ZrMoSi [P-62m]
functional: PBEsol+DMFT
γ: 9.441 mJ/(mol K²)

Au4Sn2Bi3 [C2/m]
functional: r2SCAN+rVV10
E_above_hull: 46 meV/atom
atomisation energy per atom: 3.33 eV per atom
DOS(EF): 0.44 per eV per atom
band value of the electronic specific heat coefficient: 9.45 mJ/(mol K²)
ρ: 12.36 g/cc
DFT+SOC formation energy: -0.007 eV per atom

HfTiMnFe [F-43m]
functional: r²SCAN
E_above_hull: 101 meV/atom
atomisation energy per atom: 4.82 eV per atom
DOS(EF): 0.93 per eV per atom
band value of the electronic specific heat coefficient: 8.76 mJ/(mol K²)
ρ: 8.90 g/cc
DFT+SOC formation energy: -0.091 eV per atom

amorphous B0.64H0.29N0.07 (2.025 g/cc)
functional: r2SCAN+rVV10
remark: a learned potential made the glass
S_vib(300 K): 0.704 k_B per atom
energy of zero-point motion: 175 meV/atom

Y6RhTe5 [C2/m]
functional: r2SCAN+rVV10
E_above_hull: 0.0 meV/atom
atomisation energy per atom: 5.19 eV per atom
DOS(EF): 0.47 per eV per atom
band value of the electronic specific heat coefficient: 13.4 mJ/(mol K²)
ρ: 6.10 g/cc
DFT+SOC formation energy: -1.479 eV per atom

V3MnRh4 [Pmc2_1]
functional: r²SCAN
E_above_hull: 25 meV/atom
atomisation energy per atom: 5.30 eV per atom
DOS(EF): 0.64 per eV per atom
band value of the electronic specific heat coefficient: 12.08 mJ/(mol K²)
ρ: 9.44 g/cc

MgCu8Zn2 [Immm]
functional: r²SCAN
E_above_hull: 95 meV/atom
atomisation energy per atom: 3.25 eV per atom
DOS(EF): 0.28 per eV per atom
band value of the electronic specific heat coefficient: 7.3 mJ/(mol K²)
ρ: 7.86 g/cc

La3Ni2IrZn3 [P-62m]
functional: r²SCAN
E_above_hull: 65 meV/atom
atomisation energy per atom: 4.05 eV per atom
DOS(EF): 0.58 per eV per atom
band value of the electronic specific heat coefficient: 12.42 mJ/(mol K²)
ρ: 8.41 g/cc
DFT+SOC formation energy: -0.425 eV per atom

K3(B12H12)Br [R-3m]
functional: r²SCAN
CV at 50 K: 95 J/(mol K)
CV at 100 K: 134 J/(mol K)
CV at 200 K: 199 J/(mol K)
CV at 298 K: 294 J/(mol K)
CV at 600 K: 484 J/(mol K)
CV at 1000 K: 582 J/(mol K)

Nb3Si [I-4]
functional: r²SCAN
E_above_hull: 47 meV/atom
atomisation energy per atom: 6.44 eV per atom
DOS(EF): 0.69 per eV per atom
band value of the electronic specific heat coefficient: 6.48 mJ/(mol K²)
ρ: 7.47 g/cc
experiment: Nb3Si (A15, Pm-3n): Sommerfeld coefficient 24 mJ/(mol K²); Nb3Si (hexagonal): density 7.8 g/cm³

Sr3Mg4Ga4 [Immm]
functional: r²SCAN
E_above_hull: 59 meV/atom
atomisation energy per atom: 2.47 eV per atom
DOS(EF): 0.48 per eV per atom
band value of the electronic specific heat coefficient: 12.5 mJ/(mol K²)
ρ: 3.64 g/cc

Mn2P [I4/mcm], +3.6% shear deformation between [001] and [110]
functional: PBEsol+DMFT
γ: 15.369 mJ/(mol K²)
experiment: unstrained Mn2P (P-62m): Sommerfeld coefficient 23.7 mJ/(mol K²) (by adiabatic calorimetry)

HfTaMn2 [P4/mmm]
functional: PBEsol+DMFT
γ: 11.752 mJ/(mol K²)

ScHfIr6 [P4/mmm]
functional: r²SCAN
E_above_hull: 8 meV/atom
atomisation energy per atom: 7.39 eV per atom
DOS(EF): 0.99 per eV per atom
band value of the electronic specific heat coefficient: 18.72 mJ/(mol K²)
ρ: 18.82 g/cc
DFT+SOC formation energy: -0.744 eV per atom

D019 Fe3Ga, -0.8% equibiaxial strain in (10-10)
functional: PBEsol+DMFT
γ: 86.32 mJ/(mol K²)

Mg3Au4In [P4/mmm]
functional: r²SCAN
E_above_hull: 15 meV/atom
atomisation energy per atom: 3.17 eV per atom
DOS(EF): 0.25 per eV per atom
band value of the electronic specific heat coefficient: 4.72 mJ/(mol K²)
ρ: 11.21 g/cc
DFT+SOC formation energy: -0.519 eV per atom